{"compound": "Sr3TaAs3O", "space_group": "Pnma", "method": "r²SCAN and r²SCAN+rVV10", "ε(0)": 11.8}
{"compound": "Na2InBiI6", "space_group": "R3", "method": "DFT-PBEsol", "ε(0)": 15.1}
{"compound": "delta-GaSe", "method": "r²SCAN and r²SCAN+rVV10", "ε(0)": 8.9, "experiment": "GaSe (ε, P-6m2): static permittivity = 9.54 (in the basal plane, infrared reflectivity)"}
{"compound": "ordered K2Si0.5Ge0.5P2", "space_group": "No. 23", "system": "-2% uniaxial strain along [001]", "method": "DFT-r2SCAN", "ε(0)": 9.6}
{"compound": "InAl6N7", "space_group": "No. 160", "method": "DFT-r2SCAN", "ε(0)": 8.7}
{"compound": "Zn4InGaO7", "space_group": "P63/mmc", "system": "-3.6% biaxial strain in the (11-20) plane", "method": "DFT-PBEsol", "remark": "doubtful", "ε(0)": 11.2}
{"compound": "BiInO3", "space_group": "R3c", "method": "DFT-r2SCAN", "ε(0)": 31.4, "experiment": "BiInO3 (Pnma): static permittivity = 45 (film, impedance analyser)"}
{"compound": "O3-NaCoO2", "space_group": "R-3m", "method": "r²SCAN+U", "ε(0)": 7.8}
{"compound": "double perovskite NiMnSc2O6", "method": "r²SCAN+U, with HSE06's ε∞", "ε(0)": 20.2}
{"compound": "YLiSTe", "space_group": "No. 166", "method": "DFT-PBEsol", "ε(0)": 13.3}
{"compound": "ordered Mg0.5Zn0.5S0.75Se0.25", "space_group": "No. 156", "system": "+2% uniaxial strain along [11-20]", "method": "DFT-PBEsol", "ε(0)": 8.3}
{"compound": "LuTa7O19", "space_group": "No. 188", "method": "DFT-r2SCAN", "ε(0)": 40.6}
{"compound": "CsOH", "space_group": "No. 62", "method": "DFT-r2SCAN", "ε(0)": 11.6}
{"compound": "Ni2V2O7", "space_group": "No. 12", "method": "r²SCAN+U and HSE06", "ε(0)": 37.0}
{"compound": "Y2Pd2O5", "space_group": "No. 84", "method": "DFT-r2SCAN", "ε(0)": 17.4}
{"compound": "RbMgCsF4", "space_group": "I4mm", "system": "on the lattice of RbMgTlF4", "method": "DFT-r2SCAN", "ε(0)": 5.6}
{"compound": "Ca4BiNTe", "space_group": "No. 63", "method": "r²SCAN and r²SCAN+rVV10", "ε(0)": 17.3}
{"compound": "Sr3ScP3", "space_group": "No. 62", "method": "r²SCAN and r²SCAN+rVV10", "ε(0)": 14.8}
{"compound": "Mg2ZrO4", "space_group": "No. 12", "method": "DFT-r2SCAN", "ε(0)": 14.4}
{"compound": "AsS5F", "space_group": "No. 1", "method": "r²SCAN and r²SCAN+rVV10", "ε(0)": 6.3}
{"compound": "Nb12MoO33", "space_group": "P1", "method": "DFT-r2SCAN", "ε(0)": 45.2}
{"compound": "Cs2NaCo(CN)6", "space_group": "No. 14", "method": "DFT-r2SCAN", "ε(0)": 5.5}
{"compound": "Ag2MgSnTe4", "space_group": "I-42m", "method": "r²SCAN and r²SCAN+rVV10", "ε(0)": 11.5}
{"compound": "BaLaGaO4", "space_group": "No. 19", "method": "DFT-r2SCAN", "ε(0)": 21.4}